At the r2SCAN level, hexagonal WP (P$\bar{6}$m2) shows a resistivity from phonons at 300 K (in the basal plane) of 12.61 μΩ cm, a resistivity from phonons at 300 K (along c) of 7.542 μΩ cm, an electron-phonon coupling constant λ of 0.310 and an electrons' mean free path at 300 K of 10.64 nm. In experiments on WP (Pnma), the electron–phonon coupling constant is 0.453 (single crystal, by McMillan's formula, McMillan formula). In experiments on WP (orthorhombic MnP-type (B31), Pnma), the resistivity is 40 μΩ cm (single crystal, 295 K, four-probe resistivity).
According to PBEsol, trigonal KTiS$_2$ (P$\bar{3}$m1) (remark: doubtful) has a resistivity from phonons at 300 K (in the basal plane) of 122.8 μΩ cm, a resistivity from phonons at 300 K (along c) of 652.6 μΩ cm, an electron-phonon coupling constant λ of 0.861 and an electrons' mean free path at 300 K of 1.354 nm.
At the PBEsol level, trigonal NbSiC$_2$ (P3m1) (remark: doubtful) shows a resistivity from phonons at 300 K (in the basal plane) of 121.6 μΩ cm, a resistivity from phonons at 300 K (along c) of 85.57 μΩ cm, an electron-phonon coupling constant λ of 1.691 and an electrons' mean free path at 300 K of 1.225 nm.
According to PBEsol, niggliite (PtSn) (-3.6% biaxial strain in the (0001) plane, other dimensions held) has a resistivity from phonons at 300 K (in the basal plane) of 6.394 μΩ cm, a resistivity from phonons at 300 K (along c) of 12.63 μΩ cm, an electron-phonon coupling constant λ of 0.356 and an electrons' mean free path at 300 K of 13.97 nm.
At the PBEsol level, AlB2-type NbB2 (P6/mmm) (at 2 GPa) shows a resistivity from phonons at 300 K (in the basal plane) of 8.350 μΩ cm, a resistivity from phonons at 300 K (along c) of 8.090 μΩ cm, an electron-phonon coupling constant λ of 0.675 and an electrons' mean free path at 300 K of 7.929 nm. As measured, NbB2 (AlB2 type, P6/mmm) at ambient pressure has a resistivity of 32 μΩ cm (298 K). As measured, NbB2 (C32, hexagonal, P6/mmm) at ambient pressure has a resistivity of 12 μΩ cm. As measured, NbB2 (P6/mmm) at ambient pressure has an electron–phonon coupling constant of 0.36 (polycrystal, by McMillan's formula, McMillan formula from calorimetric Tc and Debye temperature).
At the PBEsol level, cubic LaB$_6$ (Pm$\bar{3}$m) (-1.6% biaxial strain in the (001) plane) shows a resistivity from phonons at 300 K (in the basal plane) of 6.021 μΩ cm, a resistivity from phonons at 300 K (along c) of 6.054 μΩ cm, an electron-phonon coupling constant λ of 0.201 and an electrons' mean free path at 300 K of 27.28 nm. As measured, unstrained LaB6 (CaB6 type, Pm-3m) has a resistivity of 15 μΩ cm. As measured, unstrained LaB6 (Pm-3m) has an electron–phonon coupling constant of 0.33 (by McMillan's formula, from superconducting transition temperature). As measured, unstrained LaB6 (simple cubic, CsCl-type, Pm-3m) has a resistivity of 15 μΩ cm (293 K).
According to PBEsol, NiAs-type PdSb has a resistivity from phonons at 300 K (in the basal plane) of 13.87 μΩ cm, a resistivity from phonons at 300 K (along c) of 15.91 μΩ cm and an electrons' mean free path at 300 K of 7.597 nm.
At the r2SCAN level, Cu (-2.4% biaxial strain in the (001) plane, other dimensions held) shows a resistivity from phonons at 300 K (in the basal plane) of 1.498 μΩ cm, a resistivity from phonons at 300 K (along c) of 1.490 μΩ cm, an electron-phonon coupling constant λ of 0.113 and an electrons' mean free path at 300 K of 44.21 nm. When unstrained Cu (Fm-3m) is measured, the electron–phonon coupling constant is 0.08 (femtosecond pump-probe reflectivity). When unstrained Cu (fcc, Fm-3m) is measured, the resistivity is 1.75 μΩ cm and the resistivity is 1.72 μΩ cm (293 K).
According to PBEsol, CaCu5-type LaCu5 (P6/mmm) has a resistivity from phonons at 300 K (in the basal plane) of 31.71 μΩ cm, a resistivity from phonons at 300 K (along c) of 14.22 μΩ cm, an electron-phonon coupling constant λ of 0.453 and an electrons' mean free path at 300 K of 5.337 nm.
At the PBEsol level, hexagonal NbTa$_2$CN$_2$ (P$\bar{6}$m2) (on the lattice of NbW2CN2) shows a resistivity from phonons at 300 K (in the basal plane) of 12.34 μΩ cm, a resistivity from phonons at 300 K (along c) of 48.02 μΩ cm, an electron-phonon coupling constant λ of 0.264 and an electrons' mean free path at 300 K of 8.845 nm.
According to r2SCAN, rock-salt ZrN (-1.5% biaxial strain in the (001) plane) has a resistivity from phonons at 300 K (in the basal plane) of 12.26 μΩ cm, a resistivity from phonons at 300 K (along c) of 15.62 μΩ cm, an electron-phonon coupling constant λ of 0.817 and an electrons' mean free path at 300 K of 5.176 nm. In the lab, unstrained ZrN (Fm-3m) shows an electron–phonon coupling constant of 0.67. In the lab, unstrained ZrN (NaCl type, Fm-3m) shows a resistivity of 14 μΩ cm. In the lab, unstrained ZrN (rock-salt, Fm-3m) shows a resistivity of 13.6 μΩ cm (bulk, approximate).
According to PBEsol, TaN (P-62m) has a resistivity from phonons at 300 K (in the basal plane) of 10.56 μΩ cm, a resistivity from phonons at 300 K (along c) of 10.82 μΩ cm, an electron-phonon coupling constant λ of 0.113 and an electrons' mean free path at 300 K of 33.61 nm. When TaN (P-62m) is measured, the resistivity is 128 μΩ cm (ε).